First-principles data

We ran r²SCAN on TaHfCr2C2N2 (C2/m, monoclinic) and found that its formation energy is -0.81 eV/atom.
We ran HSE06 on BaRh2GaAs (I4mm) (+1% biaxial strain in the (100) plane, other dimensions held) and found that its calculated bandgap is 0.00 eV.
When TaEuCsS4 (P21/m, monoclinic) is calculated with HSE06, the calculated direct band gap is 2.15 eV and the calculated band gap with SOC is 1.96 eV.
We ran r2SCAN+rVV10 on Al2GaCsCl8 (R-3, rhombohedral) and found that its absolute value of the nuclear quadrupole coupling constant of gallium is 0.197 MHz, its Ga NQR frequency ν_NQR (highest line) is 0.099 MHz, its zz component of the Al electric-field-gradient tensor in its principal axis system is -0.089 ×10²¹ V/m², its asymmetry parameter of the electric field gradient at Al is 0.00, its absolute value of the nuclear quadrupole coupling constant of aluminum is 0.317 MHz and its Al NQR frequency ν_NQR (highest line) is 0.095 MHz.
When chalcopyrite ZnGeP2 is calculated with r²SCAN, the calculated bandgap is 1.44 eV. When it is measured, the band gap is 2.0 eV (single crystal, absorption edge and electroreflectance).
When Al5CoLa (P4/mmm, tetragonal) is calculated with r²SCAN, the DOS at EF is 0.26 per eV per atom.
We ran r²SCAN on Pt2UCaGe2 (Pmn21, orthorhombic) and found that its calculated bandgap is 0.00 eV.
We ran r2SCAN with HSE06 band edges on N_O in Ca2BiO6As (Cmc21, orthorhombic) (Wyckoff site 4a, x = 0, y = 0.18, z = 0.76) and found that its zero-phonon line for electron capture in charge state 0 is 2.76 eV, its reorganisation energy λ for electron capture by a centre of charge 0 is 0.90 eV, its average vibrational quantum for electron capture by a centre of charge 0 is 61 meV, its lower bound on the HR factor for electron capture at charge 0 is 14.7, its classical electron capture barrier for charge state 0 is 0.97 eV and its luminescence band maximum for radiative capture of an electron by the defect with charge 0 is 1.86 eV.
We ran r2SCAN+U on Li4CuMn3P4O16 (Pm, monoclinic) and found that its formation energy is -2.42 eV/atom.
When Ga2MgSr6 (Immm, orthorhombic) is calculated with r²SCAN, the Js is 0.034 T and the spin polarisation P(EF) is 72 %.
We ran r2SCAN+U on UKCs2Br6 (Fm-3m, cubic) and found that its distance between the nearest uranium and bromine atoms is 2.90 Å, its distance between the nearest potassium and bromine atoms is 3.11 Å and its distance between the nearest cesium and bromine atoms is 4.25 Å.
We ran PET-OMat-S (machine-learned potential) on MgCdIn4Se8 (R3m) and found that its c44 is 11.57 GPa, its Voigt-Reuss-Hill Poisson ratio ν_VRH is 0.369, its vL (polycrystal) is 3.557 km s⁻¹, its polycrystalline transverse sound velocity is 1.620 km s⁻¹ and its ΘD (elastic) is 180.4 K.
When AlSc8C4 (I4/m, tetragonal) is calculated with r²SCAN, the DOS at EF is 0.58 per eV per atom.
When ReK2F6 (P-3m1, trigonal) is calculated with r²SCAN, the zz component of the K electric-field-gradient tensor in its principal axis system is -0.77 ×10²¹ V/m², the asymmetry parameter of the electric field gradient at K is 0.00, the absolute value of the nuclear quadrupole coupling constant of potassium is 1.13 MHz, the K NQR frequency ν_NQR (highest line) is 0.565 MHz, the zz component of the Re electric-field-gradient tensor in its principal axis system is 8.15 ×10²¹ V/m² and the asymmetry parameter of the electric field gradient at Re is 0.00.
When Cu2O3 (Cmmm) is calculated with r²SCAN, the density is 5.89 g cm⁻³.
We ran r²SCAN on TiSn9O20 (C2/m) and found that its highest LO frequency of the IR-active modes is 755 cm⁻¹.
We ran r²SCAN on Ga2CsP5O16 (Pc, monoclinic) and found that its 5p orbital population per Cs atom (occupied states) is 6.0, its VBM-referenced center of mass of the occupied Cs 5p partial DOS is -5.40 eV, its 4s orbital population per Ga atom (occupied states) is 0.5, its VBM-referenced center of mass of the occupied Ga 4s partial DOS is -7.57 eV, its 4p orbital population per Ga atom (occupied states) is 0.8 and its VBM-referenced center of mass of the occupied Ga 4p partial DOS is -5.38 eV.
We ran r²SCAN on InNi3 (P63/mmc, hexagonal) (at 4 GPa) and found that its cell volume per atom is 12.4 Å³/atom.
We ran r²SCAN on AlIn2Sc5 (I4/mmm, tetragonal) and found that its slope of ln(magnetic moment) vs. ln(volume) is 0.39 and its incompressibility K is 69.4 GPa.
When GaAu5Cu2 (I4/mmm, tetragonal) is calculated with r²SCAN, the imaginary part of the interband dielectric function at 0.5 eV is 107, the imaginary part of the interband dielectric function at 0.75 eV is 67, the imaginary part of the interband dielectric function at 1 eV is 26, the imaginary part of the interband dielectric function at 1.25 eV is 14, the imaginary part of the interband dielectric function at 1.5 eV is 12 and the imaginary part of the interband dielectric function at 2 eV is 10.
We ran HSE06 on Ta3Mo2CN4 (P3m1) and found that its formation energy is -0.81 eV/atom.
We ran r2SCAN+rVV10 on RbBaAsSe4 (P21/m) and found that its energy separation between the two highest valence bands is 0.14 eV.
When a (101)-oriented surface of HgMg2F6 (P42/mnm, tetragonal) is calculated with r²SCAN, the surface energy σ is 0.64 J m⁻².
We ran r²SCAN on MgTm5CaS8 (Cmc21, orthorhombic) (remark: 4f levels left out) and found that its calculated bandgap is 0.00 eV.
We ran r²SCAN on Co11Zr3B4 (P6/mmm, hexagonal) and found that its net magnetization is 0.00 μ_B/atom.
When the (103) surface of CeIr2Si2 (I4/mmm) (ending in Ir over Si, pattern: 2 of 2 that end so) is calculated with r²SCAN, the m_loc of the uppermost Ce sites is 0.97 μB.
When Sc7Zr (Pmm2) is calculated with r²SCAN, the 3d orbital population per Sc atom (occupied states) is 1.8, the occupied Sc 3d band center relative to the Fermi level is -0.93 eV, the 4d orbital population per Zr atom (occupied states) is 3.3 and the occupied Zr 4d band center relative to the Fermi level is -1.00 eV.
We ran LC-ωPBE on MgBa2F6 (P-3m1, trigonal) and found that its calculated largest spacing between adjacent energy levels near the Fermi level is 15.31 eV and its calculated energy of the lowest unoccupied state relative to the highest occupied state is 15.31 eV.
We ran r²SCAN on AuPdRhTi (Pmmm, orthorhombic) and found that its elastic shear modulus is 98.2 GPa, its Young's modulus is 255 GPa, its Poisson coefficient is 0.30, its density is 12.5 g cm⁻³, its incompressibility K is 209 GPa and its universal anisotropy factor AU is 0.48.
When NiTa7 (I4/mmm, tetragonal) (at 3 GPa) is calculated with MS-PBEl, the calculated bandgap is 0.00 eV.
When PtZr3S8 (P-3m1, trigonal) is calculated with SCAN0, the calculated bandgap is 2.27 eV.
When UTl2GeSe4 (P2/m, monoclinic) is calculated with r2SCAN+rVV10, the U spin moment magnitude (with SOC) is 1.87 μB.